Laboratory data

composition, source, unit cell volume
"KAg3Se2 (C2/m, 24 atoms per cell, diffraction)", experimental, "575.4 Å³, or 23.98 Å³ per atom"
"Mn2As2O7 (C2/m, Z = 2, 295 K, diffraction)", experimental, "276.6 Å³, or 12.57 Å³ per atom"
"SrNi10P6 (Pnma, 68 atoms per cell, diffraction)", experimental, "904.3 Å³, or 13.30 Å³ per atom"
"LiZnAs (antifluorite type, F-43m, 12 atoms per cell)", experimental, "207.5 Å³, or 17.29 Å³ per atom"
"U3Rh3Sb4 (Y3Au3Sb4 type, I-43d, Z = 4, X-ray diffraction)", experimental, "865.8 Å³, or 21.64 Å³ per atom"
"LiMnO2 (Pmmn, 8 atoms per cell, powder, synchrotron X-ray diffraction)", experimental, "73.9 Å³, or 9.24 Å³ per atom"
"K2SiH6 (Fm-3m, 36 atoms per cell, powder X-ray diffraction)", experimental, "482.4 Å³, or 13.40 Å³ per atom"
"BP (F-43m, Z = 4, diffraction)", experimental, "94.2 Å³, or 11.77 Å³ per atom"
"Sm4In21Pd10 (C2/m, Z = 2, diffraction)", experimental, "1449 Å³, or 20.70 Å³ per atom"
"NdBrH2 (R-3m, hexagonal axes, Z = 6)", experimental, "417.4 Å³, or 17.39 Å³ per atom"
"SrLiTa2HO7 (Ama2, 48 atoms per cell, powder, Rietveld refinement)", experimental, "575.9 Å³, or 12.00 Å³ per atom"
"TiB2 (hexagonal, P6/mmm, Z = 1)", experimental, "25.43 Å³, or 8.48 Å³ per atom"